* In5Al7S18 [P1], (101) surface: DFT (r2SCAN) surface formation energy 0.49 J/m^2
* orthorhombic germanium monosulfide [No. 62]: r2SCAN+rVV10 m_dh* 1.2 m₀, effective valence band density of states (300 K) 3.4e+19 cm⁻³, energy offset between the first and second valence bands 0.56 eV
* Na6CrFeSi2C2O14 [No. 6]: DFT (PBEsol) (remark: not the ground state) bulk modulus 74 GPa
* ErNiBC [No. 129]: DFT (r2SCAN) Er 5d PDOS at E_F (states/eV/Er atom) 0.18, Ni 3d PDOS at E_F (states/eV/Ni atom) 0.19, B 2p PDOS at E_F (states/eV/B atom) 0.10, C 2p PDOS at E_F (states/eV/C atom) 0.093
* Sc10Tl3Sb3 [P-62m]: r2SCAN+rVV10 bulk modulus 79 GPa
* MgInMoO4 [No. 74]: hybrid DFT (HSE06) theoretical min. direct gap 2.22 eV
* fluorite-structured PbF2(110)/Nb(110) interface: r2SCAN+rVV10 (remark: this method failed its lab check) W_sep 1.08 J/m^2, adhesion work (no more than twice the surface energy of the metal) 1.08 J/m^2, contact angle (CA) 124 °
* C9H21Cl2N3OPt [No. 2]: r2SCAN+rVV10 formation energy relative to the convex hull 121 meV atom⁻¹, crystal binding energy relative to isolated atoms 4.21 eV/atom, ρ 2.23 g/cm^3, E_form (SOC) -0.304 eV/atom
* La12Ni6Si [Im-3]: DFT (r2SCAN) ε_2^inter(3 eV) 13, ε_2^inter(5 eV) 5.8
* Rh4GeTe3 [No. 63]: DFT (r2SCAN) magnetization M 0.00 μ_B/atom
* Ce3Au3Bi4 [No. 220]: r2SCAN+rVV10 first-neighbor distance r(Au–Bi) 2.89 Å, first-neighbor distance r(Ce–Au) 3.14 Å
* FeNi4Zn3 [No. 123]: DFT (PBEsol) density of states N(E) averaged over approximately E_F ± 0.4 eV 0.563 states/eV per atom, spin polarization ratio near the Fermi energy -23.33 %, isotropic shear modulus μ (Hill approximation) 75.66 GPa, Young's modulus E in the Hill approximation 199.0 GPa, single-crystal elastic constant C11 281.7 GPa, single-crystal elastic constant C12 91.13 GPa
* monoclinic zirconium dioxide [No. 14]: DFT (r2SCAN) formation energy relative to the convex hull 0.0 meV atom⁻¹, crystal binding energy relative to isolated atoms 7.53 eV/atom, ρ 5.78 g/cm^3; vs experimental value: cohesive energy 7.562 eV per atom (monoclinic, 0 K), density 5.65 g/cm³ (monoclinic)
* wurtzite aluminum nitride, (Va(N)–O(N)) defect complex: DFT (r2SCAN) (remark: O_N–v_N(+4) may not be converged) (4+/2+) level relative to the valence band maximum -0.12 eV
* Ba2ScWO6 [No. 166]: r2SCAN+U mean Bader effective charge Q_B of Ba 1.58 e, mean Bader effective charge Q_B of Sc 2.09 e, mean Bader effective charge Q_B of W 2.85 e, mean Bader effective charge Q_B of O -1.35 e
* ordered RbGdTe0.5S1.5 [No. 156]: r2SCAN+rVV10 electron mass m* in the basal (ab) plane 0.66 m₀, electron mass parallel to the c-axis 0.82 m₀
* silver(I) arsenate [No. 161]: PBEsol+D3 theoretical occupied-unoccupied gap 0.056 eV
* C6H9F6NdO9 [P-1]: r2SCAN+rVV10 (remark: 4f levels left out) theoretical min. direct gap 5.13 eV
* Rh5CuAl4 [No. 123]: DFT (r2SCAN) perceptual lightness L* 76, redness (a*) 4, color parameter b* 1, chroma (C*_ab) 4
* ScFe2 [No. 227]: DFT (r2SCAN) maximum on-site magnetic moment 2.46 Bohr magnetons, net magnetization 0.89 T, Fermi-level spin polarization magnitude 30 %, energy gain of the FM state over the most stable alternative spin configuration 151 meV per magnetic atom; vs experimental value: ScFe2 (P63/mmc): saturation moment per atom 0.7733 μB (powder, 4 K, magnetometry)
* HfP2Se6 [No. 146]: r2SCAN+rVV10 n(Hf 5d) per atom summed over filled states 2.6, n(P 3p) per atom summed over filled states 3.0, n(Se 4p) per atom summed over filled states 4.4, DOS-weighted average of E − E_VBM over occupied Se 4p states -2.15 eV
* gamma-trititanium pentoxide, (001) slab, O termination above Ti and O: DFT (r2SCAN) mean surface excess energy per unit area 1.38 J/m^2, average isotropic surface stress (positive = tensile) 0.0 N/m
* Ti2WCu [P4/mmm], neutral Cu vacancy, 32-atom cell: DFT (r2SCAN) density of states N(E) averaged over approximately E_F ± 0.4 eV 0.942 states/eV per atom
* Cr23C6-type Fe23B6: DFT (r2SCAN) V/N 10.5 Å³ per atom; vs experimental value: volume 10.74 Å³/atom (diffraction)